Calculations on wurtz-stannite Cu2CdSiS4 (at 5 GPa) with PET-OMat-S (machine-learned potential) yield a V/N of 18.4 A^3/atom. Measurements on Cu2CdSiS4 (Pmn21) at ambient pressure find a volume of 19.24 Å³/atom (diffraction).
With revTPSS, we obtain for orthorhombic Ti2GeO6 (C222) a V/N of 19.1 A^3/atom.
With rev-vdW-DF2, we obtain for NbPtS2Se2 (Pm) (at 1 GPa) a V/N of 19.8 A^3/atom.
Calculations on orthorhombic ordered Si0.5Ge0.25Sn0.25 (Fmm2) with HSE06 hybrid DFT yield a V/N of 25.4 A^3/atom.